First-principles data

1. CoBe5 [F-43m]: r2SCAN (remark: the magnetic order is undecided) magnetic moment 0.0 μB/atom
2. TiHfCO [No. 123]: r2SCAN lowest optical phonon at the zone centre (negative if imaginary) 186.3 cm⁻¹, resistivity from phonons at 300 K (in the basal plane) 21.23 μΩ cm, resistivity from phonons at 300 K (along c) 30.18 μΩ cm, electron-phonon coupling constant λ 0.791, electrons' mean free path at 300 K 3.831 nm
3. ThAl2 [P6/mmm], temperature: 300: PET-MAD, anharmonic (SCPH), on a structure that the potential relaxed and DFT didn't lowest static frequency in the superlattice at 300 K by SCPH in a learned potential 9 cm⁻¹, static frequency of the softest mode that doubles the cell at 300 K by SCPH in a learned potential 9 cm⁻¹, anharmonicity σ, with zero-point motion, at 300 K by SCPH in a learned potential 0.19, vibrational free energy at 300 K by SCPH in a learned potential -15.2 meV per atom
4. CF3 on Si(111): r2SCAN ionisation potential 6.38 eV, electron affinity 5.62 eV
5. LiTaWO6 [No. 146]: r2SCAN volume 12 Å³/atom
6. ZrFe2P2 [Pnma]: r2SCAN shear modulus 148 GPa, Young's modulus 363 GPa
7. Zr2PTe2 [No. 166]: vdW-DF3-opt2 volume 24 Å³/atom
8. CdHgS2 [P3m1], +2% uniaxial strain along [0001]: PBE energy relative to the unstrained cell 2.022 meV/atom, uniaxial stress, positive in tension 1.282 GPa
9. BaPd2P2 [No. 139]: LDA lowest optical phonon at the zone centre (negative if imaginary) 57.67 cm⁻¹
10. rock-salt TiC [Fm-3m], at 9 GPa: PBEsol volume 10 Å³/atom [experimental value: TiC (Fm-3m) at ambient pressure: volume 10.13 Å³/atom (diffraction)]
11. BN (boron nitride) [No. 187], 2D form, 1 layer: LDA surface electron affinity 1.6 eV [experimental value: BN (cubic, F-43m): surface electron affinity -0.3 eV]
12. TaMo2N3 [No. 189]: r2SCAN lowest optical phonon at the zone centre (negative if imaginary) 164.3 cm⁻¹, resistivity from phonons at 300 K (in the basal plane) 28.85 μΩ cm, resistivity from phonons at 300 K (along c) 27.51 μΩ cm, electron-phonon coupling constant λ 0.840, electrons' mean free path at 300 K 3.216 nm
13. KBa2Ta3O10 [No. 38]: HSE06 calculated least direct gap 3.98 eV, density 7.36 g/cm³
14. PbSnO2 [No. 51], 2D form, 2 layers: r2SCAN+rVV10 cleavage energy 0.4 J/m2
15. CaF2 (calcium fluoride) [No. 225]: PBE+D3(BJ) hole mass (harmonic mean over directions) 1.964 m_e
16. zinc-blende indium phosphide [No. 216], +2% biaxial strain in the (111) plane: PW91 energy relative to the unstrained cell 8.170 meV/atom, mean in-plane stress, positive in tension 2.428 GPa
17. SiO2 (silica) [No. 122]: HSE06 calculated band gap 7.7 eV [experimental value: SiO2 (amorphous, fused silica): band gap 9.0 eV (298 K)]
18. calcite CaCO3 [R-3c]: PBEsol lattice constant a 4.994 Å, lattice constant c 16.88 Å, density 2.736 g/cm³, mean distance to the nearest neighbour 1.503 Å, mean distance from Ca to its 6 nearest neighbours 2.347 Å [experimental value: a = 4.985, c = 17.062 Å (calcite, X-ray powder diffraction), density 2.7 g/cm³ (calcite (Iceland spar), 290 K)]
19. AlB2N2P [No. 156], -3% biaxial strain in the (0001) plane, other dimensions held: MACE-MPA-0 (machine-learned potential) energy relative to the unstrained cell 26.26 meV/atom, mean in-plane stress, positive in tension -15.39 GPa
20. Th2O2Te [No. 139]: PBEsol density 10.33 g/cm³, states at Fermi level 0.67 per eV per atom
21. TiTaCN [No. 123], on the lattice of HfTaCN: PBEsol calculated band gap 0.0 eV
22. CaIrP [No. 62]: r2SCAN volume 17 Å³/atom
23. cubic BAs [F-43m], -3% biaxial strain in the (001) plane: PBEsol lowest optical phonon at the zone centre (negative if imaginary) 721.3 cm⁻¹, mean lattice thermal conductivity at 300 K 1200 W/(m K), lattice thermal conductivity across the c axis at 300 K 1181 W/(m K), lattice thermal conductivity along the c axis at 300 K 1238 W/(m K), mean lattice thermal conductivity at 300 K with a single isotope of each element 1361 W/(m K) [experimental value: BAs (zincblende, F-43m): thermal conductivity 1000 W/(m K) (single crystal, grown by CVT with NH4I); unstrained BAs (F-43m): thermal conductivity 1320 W/(m K) (295 K); unstrained BAs (zincblende, F-43m): thermal conductivity 1180 W/(m K) (single crystal, 298 K, isotopically pure 11B, highest of many spots, time-domain thermoreflectance)]
24. ScAl2 [No. 194]: r2SCAN magnetic moment 0.0 μB/atom
25. Co3Ni2 [No. 12]: PET-OMat-S (machine-learned potential) lowest optical phonon at the zone centre (negative if imaginary) 192.0 cm⁻¹
26. LaSnSbO6 [No. 149], temperature: 300, carriers: electrons, doping: 19: AMSET in r2SCAN mobility of electrons at 300 K by AMSET 38 cm²/(V s), Seebeck coefficient with 10¹⁹ electrons per cm³ at 300 K by AMSET -167 μV/K, peak power factor with electrons at 300 K by AMSET 3.2 μW/(cm K²)
27. TiNiGe half-Heusler: LDA electron effective mass 0.87 m_e
28. AgSn2SbTe4 [No. 65]: r2SCAN+rVV10, for the best-conducting or the mean polarisation (remark: above a zero of ε1 at 0.24 eV that is too damped to count) energy of the lowest plasmon for the best-conducting or the mean polarisation 15.21 eV
29. TiBH [P63/mmc]: PBE formation energy -0.8 eV/atom
30. 1T-LiTiS2 [P-3m1], +1.6% biaxial strain in the (11-20) plane: LDA volume 15 Å³/atom [experimental value: unstrained LiTiS2 (P-3m1): volume 16.03 Å³/atom (diffraction)]
31. KTlWO4 [No. 2]: r2SCAN+rVV10 formation energy -2.1 eV/atom
32. Nowotny–Juza lithium zinc arsenide: r2SCAN density 4.75 g/cm³, energy above competing phases -122 meV/atom [experimental value: density 4.58 g/cm³ (zincblende)]